{"formula": "KCuTeO5", "sg": "P21/m", "case": "(010) surface plane", "xc": "r2SCAN+rVV10", "remark": "perhaps lowered by a distortion", "surface energy [J/m²]": 0.73}
{"formula": "Sr4Ta2PN5", "sg": "C2/c", "case": "long dopant–dopant distance", "xc": "HSE12s", "calculated widest gap near the Fermi level [eV]": 2.837, "calculated gap between filled and empty levels [eV]": 2.837}
{"formula": "C14H24Cu2O18", "sg": "P-1", "xc": "r2SCAN+rVV10", "volume [Å³ per atom]": 8.8}
{"formula": "Na2CsNbO4", "sg": "I-42m", "case": "-2% (001) biaxial strain", "xc": "r2SCAN", "volume [Å³ per atom]": 17.6}
{"formula": "Sr2CuO2Br", "sg": "R-3m", "xc": "r2SCAN", "formation energy [eV per atom]": -2.33}
{"formula": "Cs2ScAlC4O12", "sg": "P-1", "xc": "PBEsol", "formation energy [eV per atom]": -2.10}
{"formula": "La4SiAsTe2", "sg": "P2/m", "xc": "r2SCAN+rVV10", "bulk modulus [GPa]": 62}
{"formula": "AuSb4Te7", "sg": "P-3m1", "xc": "r2SCAN+rVV10", "states at Fermi level with spin-orbit coupling [per eV per atom]": 0.30}
{"formula": "a-ZrO2–largely disordered Ti3La interface", "xc": "r2SCAN with HSE06 band edges", "remark": "a learned potential made the glass; doubtful", "hole barrier [eV]": 4.273}
{"formula": "Nb2Se(100) deposited on NaCl(110), lattice match 2", "xc": "r2SCAN+rVV10", "remark": "this method failed a lab check: work of separation", "work of separation [J/m²]": 0.535}
{"formula": "B6TeO12", "sg": "P6", "xc": "HSE06", "net magnetic moment [μB per atom]": 0.00}
{"formula": "Zr2MoAu", "sg": "Fm-3m", "xc": "PBEsol", "remark": "without LO-TO splitting", "highest zone-center phonon frequency [cm⁻¹]": 194}
{"formula": "CsCuCl3", "sg": "C2/c", "xc": "r2SCAN+U+rVV10", "energy above hull [meV/atom]": 0.0, "density [g/cm³]": 3.82}
{"formula": "Rb4TeHI", "sg": "I4mm", "xc": "rMGGAC", "calculated band gap [eV]": 3.27}
{"formula": "barium sulphide", "sg": "P63/mmc", "xc": "r2SCAN + SOC", "valence spin splitting [meV]": 0.00, "valence spin splitting coefficient α [eV Å]": 0.00, "conduction spin splitting [meV]": 0.00, "conduction spin splitting coefficient α [eV Å]": 0.00}
{"formula": "CrNi6Ag", "sg": "P4/mmm", "xc": "r2SCAN", "plasma frequency [eV]": 3.06, "rms Fermi velocity [×10⁵ m/s]": 2.06, "resistivity times mean free path [×10⁻¹⁶ Ω m²]": 12.7, "lowest plasma frequency [eV]": 2.21, "highest plasma frequency [eV]": 3.40, "resistivity times mean free path along best axis [×10⁻¹⁶ Ω m²]": 10.7}
{"formula": "Sc2ZnIn", "sg": "Fm-3m", "xc": "r2SCAN", "states at the Fermi level per eV per atom of its element (Sc 3d)": 1.29, "states at the Fermi level per eV per atom of its element (Zn 3d)": 0.015, "states at the Fermi level per eV per atom of its element (In 5s)": 0.015, "states at the Fermi level per eV per atom of its element (In 5p)": 0.067}
{"formula": "Pt2GaCrO8", "sg": "Cmmm", "case": "at 600 K", "xc": "r2SCAN", "median speed (heat carriers along the best direction) [km/s]": 3.2, "median lifetime (heat carriers along the best direction) [ps]": 7.7}
{"formula": "InAl2Sb3", "sg": "Cc", "case": "v_Al defect, site 4a: 0.0 0.25 0.5", "xc": "r2SCAN+rVV10 with HSE06 band edges", "transition level above valence band (-2/-3) [eV]": 0.73, "transition level below conduction band (-2/-3) [eV]": 0.89}
{"formula": "iron mononitride", "sg": "I4/mmm", "expt.": "FeN (F-43m): volume 9.99 Å³/atom (diffraction)", "xc": "HSE06", "volume [Å³ per atom]": 9.5}
{"formula": "V3GaC2", "sg": "P63/mmc", "xc": "r2SCAN", "formation energy [eV per atom]": -0.60}
{"formula": "Cu2GeTe4", "sg": "I-42m", "xc": "r2SCAN+rVV10", "mean Bader basin volume (Cu) [Å³]": 16.1, "mean Bader basin volume (Ge) [Å³]": 20.6, "mean Bader basin volume (Te) [Å³]": 34.6}
{"formula": "Mo5CoPd3Pt", "sg": "Pmm2", "case": "on the lattice of Cu5CoPd3Pt", "xc": "HSE06", "density of states within about 0.2 eV of the Fermi level [states/eV per atom]": 0.584, "spin polarisation near the Fermi level [%]": 4.99, "largest spin moment on one atom [μB]": 1.857}
{"formula": "BaAs", "sg": "C2/m", "xc": "r2SCAN+rVV10", "energy above hull [meV/atom]": 38, "cohesive energy [eV/atom]": 3.91, "density [g/cm³]": 5.35}